Computed values

Compound  Space group  System  Method  Remark  Result  observed
NaHg  Fd-3m  -  r2SCAN  -  solar absorptivity of a planar surface 37 %; LSPR quality factor −ε′/ε″ (λ = 800 nm) 1.33; reflectance R at λ = 800 nm 72 %; daylight transmittance at a film thickness of 10 nm 21 %; absolute reflectance anisotropy between polarizations at 800 nm 0 points; intermediate-to-maximum principal plasma frequency ratio 1  -
In3GaN3As  P3m1  neutral V(N) (next to 4 In), 32-atom cell  r2SCAN  doubtful  net spin magnetization integrated over the cell 0.002 μB; largest on-site spin moment 0.000 μB  -
YRuP  P4/nmm  wavelength: 450, thickness: 10  PBEsol  -  C*_ab 8; solar absorptivity of a planar surface 47 %; daylight transmittance at a film thickness of 10 nm 24 %; width of the hyperbolic energy window 0.00 eV; absolute reflectance anisotropy between polarizations at 450 nm 21 points  -
KTaO3  Pm-3m  at 2 GPa  PET-OMAD-S (machine-learned potential)  -  cell volume per atom 12.5 Å^3/atom  KTaO3 (Pm-3m) at ambient pressure: volume = 12.69 Å³/atom (298 K, diffraction)
BiTh2SbN2  Pccm  wavelength: 1064, thickness: 10  r2SCAN, for the best-conducting or the mean polarisation  -  lowest plasmon energy (best-conducting or mean polarization) 14.41 eV  -
TaReO6  R3  -  r2SCAN  without LO-TO splitting  highest optical phonon frequency at Γ 1049 cm-1  -
Mg3ZnO4  Pm-3m  -3% biaxial strain in the (001) plane  GW (G0W0@PBE)  -  calculated minimum vertical band gap 5.813 eV  -
LiAl(CO3)2  R-3  -  HSE06  -  calculated E_gap 6.86 eV  -
β-silicon carbide  -  -  r2SCAN  -  calculated E_gap 1.71 eV  band gap = 2.4 eV (beta)
Mg3Cd3(BO3)4  R3  -  r2SCANh  -  net magnetization 0.00 μB/atom  -
CaZn5  P6/mmm  -  r2SCAN  -  volumetric mass density 5.97 g cm⁻³; total density of states (TDOS) at E_F 0.30 per eV per atom  -
LiLa3O  Pm-3m  no spin  r2SCAN  -  calculated E_gap 0.00 eV  -
barium nitride hydride  R-3m  -1% biaxial strain in the (0001) plane  PBEsol  -  B_0 39 GPa  -
YHf2O5F  Pc  -  HSE06  -  calculated E_g^dir 5.78 eV  -
RbAgSe  Cmcm  -  r2SCAN+rVV10  -  volumetric mass density 4.85 g cm⁻³; formation energy ΔE_cp relative to the most competing phases 33 meV/atom; cohesive energy 3.00 eV per atom  -
Ca2PtSn  F-43m  -  PBE  -  cell volume per atom 22.3 Å^3/atom  -
Li2V5F12  P2  -  PBE  -  volumetric mass density 3.77 g cm⁻³; formation energy ΔE_cp relative to the most competing phases 120 meV/atom; cohesive energy 4.86 eV per atom  -
vacancy-ordered double perovskite potassium hexabromoosmate(IV)  -  -2% uniaxial strain along [001]  PBEsol  -  calculated E_gap 0.00 eV  -
AlB2-type NbB2  P6/mmm  +2% uniaxial strain along [11-20]  PBE  -  cell volume per atom 9.5 Å^3/atom  -
AgBiAsCl  R3m  two-dimensional structure, 1 layer  PBE+D3(BJ)  -  energy of cleavage 0.80 J/m²  -
Ge2Sb4Se3Te5  Cm  two-dimensional structure, 1 layer  rev-vdW-DF2  doubtful  surface EA 5.42 eV  -
Sb2O2(SO4)  C2/c  -  the Bethe-Salpeter equation (on r2SCAN's bands)  -  E_b^BSE (lowest singlet exciton) 0.903 eV; energy of the first bright exciton relative to the lowest singlet exciton 184 meV; offset above S_1 of the lowest singlet exciton that is not optically dark 184 meV; total oscillator strength per unit volume of the lowest-energy bright exciton 3.76 per nm³; oscillator strength of the first bright exciton along its strongest polarization direction 11.3 per nm³; singlet–triplet energy gap ΔE_ST 612.0 meV  -
Na2HCl  P4/mmm  -  rSCAN  doubtful: it includes the strain energy of another functional's geometry  mixing enthalpy with respect to Fm-3m NaCl and Fm-3m NaH 70.11 meV/atom  -
InBi  P4/nmm  -  r2SCAN+rVV10  -  cell volume per atom 30.5 Å^3/atom  volume = 29.88 Å³/atom (diffraction)